First-principles data

## Bi14O14(TeO3)4TeSe2 (Fmm2, No. 42)
r2SCAN+rVV10 results
ΔEf: -1.2 eV atom⁻¹

## SrO3(111) slab (Aea2, No. 41)
r2SCAN+rVV10 results
remark: may be polar
specific surface energy: 1.0 J m⁻²

## MgAl2O4 (Imma, No. 74)
r2SCAN meta-GGA results
band gap pressure coefficient: 44.9 meV/GPa
calculated band-gap deformation potential dE_g/d ln V: -9.47 eV
calculated volume deformation potential of the minimum direct band gap: -9.44 eV
bulk modulus: 211 GPa
experiment: MgAl2O4 (Fd-3m): bulk modulus 197 GPa (polycrystal, 294 K, impulse excitation)

## MgLu3C (Pm-3m, No. 221)
vdW-DF-cx results
lowest zone-centre optic mode frequency (negative when imaginary): 82.29 cm^-1